Computed values

AlW2MoO8 (space group P2/c) / r2SCAN+U / volume: 11 Å³ per atom
MgCaGe2P4 (space group I-4) / PET-OMat-S (machine-learned potential) / volume: 23 Å³ per atom
Ca6Si2Bi (space group Immm) / r2SCAN / volume: 30 Å³ per atom
monoclinic Y2O3, at 10 GPa / r2SCAN / volume: 13 Å³ per atom [measured: Y2O3 (Ia-3) at ambient pressure: volume 14.91 Å³/atom (diffraction)]